TASK run on post-perovskite PtCaO3, +2.25% shear strain between [100] and [010] finished: computed direct band gap = 1.806 eV
HSE06+D3(BJ) run on In2S3 (C2/m) finished: computed direct band gap = 1.857 eV; vs experiment: In2S3 (β, I41/amd): smallest direct gap 2.03 eV (300 K, optical)
PBEsol run on silver bifluoride (AgHF2) (P6_3/mmc), +0.8% biaxial strain in the (0001) plane finished: computed direct band gap = 1.393 eV
non-SCC DFTB+LJ (tight binding) run on h-BN (P63/mmc) finished: computed direct band gap = 3.401 eV; vs experiment: BN (hexagonal (h-BN), P63/mmc): smallest direct gap 6.45 eV (film, doped, 300 K, photocurrent excitation spectroscopy)
LDA run on (100)-oriented RbICl surface (P-1), 4.6 Å film finished: computed direct band gap = 1.805 eV
PBE0 run on Sb2S3 (R-3c) finished: computed direct band gap = 2.348 eV, median energy of optical transitions = 5.017 eV; vs experiment: Sb2S3 (Pnma): smallest direct gap 1.72 eV (single crystal, optical absorption)
DSH run on Ga3AlS4Cl4 (Cm) finished: computed direct band gap = 5.921 eV
AM05 run on RbCs3As4H4 (P1), at 2 GPa finished: computed direct band gap = 0.469 eV
DD-RSH-CAM run on Cd3Be3Se2Te4 (P3m1) finished: computed direct band gap = 1.412 eV
HSE06 run on zinc orthotitanate (Zn2TiO4) (C2/m), on the lattice of Zn2HfO4 finished: computed direct band gap = 3.823 eV; vs experiment: unstrained Zn2TiO4 (cubic inverse spinel, Fd-3m): optical gap 3.44 eV (direct Tauc plot, phase assigned within multiphase powder, diffuse reflectance Tauc plot)
r2SCAN+D3(BJ)+SOC run on La2S2Te (P-3m1) finished: computed direct band gap = 2.420 eV
PBEsol run on beta-cristobalite AlPO4 (F-43m) finished: computed direct band gap = 5.461 eV
WC run on half-Heusler TiCoSb (F-43m), +1.5% biaxial strain in the (001) plane finished: computed direct band gap = 1.722 eV
r2SCAN run on Al5GaP6 (P-4m2) finished: computed direct band gap = 1.902 eV
HSE06 run on TlCaSbCl6 (P312) finished: computed direct band gap = 4.154 eV, mh* (harmonic average over directions) = 1.522 m_e
HSE06 run on AlIn2BN4 (I-4), -1% uniaxial strain along [110] finished: computed direct band gap = 2.695 eV
HSE06 run on GaZnAgS3 (Cm), +1% biaxial strain in the (001) plane finished: computed direct band gap = 1.928 eV
HSE06 run on Y2MgSiO6 (R-3) finished: computed direct band gap = 6.966 eV
HSE06 run on PtS2 (P63mc), on the lattice of PbS2 finished: computed direct band gap = 1.530 eV, mh* (harmonic average over directions) = 0.984 m_e
HSE06 run on wolframite indium niobate, +0.5% uniaxial strain along [010] finished: computed direct band gap = 4.926 eV, median energy of optical transitions = 8.846 eV
r2SCAN run on SnRb2Cl2I4 (C2/m) finished: computed direct band gap = 1.021 eV
LDA run on C2N2Se3 (Pnma), at 2 GPa finished: computed direct band gap = 1.457 eV
WC run on Li2Rb2TeSe (Imma), +2% uniaxial strain along [001] finished: computed direct band gap = 2.129 eV
GW (G0W0@HSE06) run on MgLiKSe2 (I-4m2) finished: computed direct band gap = 4.573 eV
TASK run on potassium bifluoride (KHF2) (P6_3/mmc) finished: computed direct band gap = 10.70 eV
HISS run on Hg2SiTe4 (I-42m) finished: computed direct band gap = 1.684 eV, mh* (harmonic average over directions) = 0.240 m_e
r2SCAN run on C10H12P2O8S2 (P-1) finished: computed direct band gap = 3.398 eV
rev-vdW-DF2 run on GeSb6S10 (R-3m), +3% biaxial strain in the (0001) plane, other dimensions held finished: computed direct band gap = 0.368 eV
LAK run on GaSc2N3 (Pmmm) finished: computed direct band gap = 1.250 eV
PBE0-1/3 run on Pb2LiCuS2F2 (P-4m2), -3.6% biaxial strain in the (001) plane, other dimensions held finished: computed direct band gap = 3.607 eV
TASK run on SnAgBr3 (P1), on the lattice of AgSnCl3 finished: computed direct band gap = 3.225 eV
r2SCAN run on magnesium telluride (MgTe) (F-43m), -2% uniaxial strain along [110] finished: computed direct band gap = 3.037 eV; vs experiment: unstrained MgTe (F-43m): band gap 3.5 eV (quoted in the Experimental column of Table 1)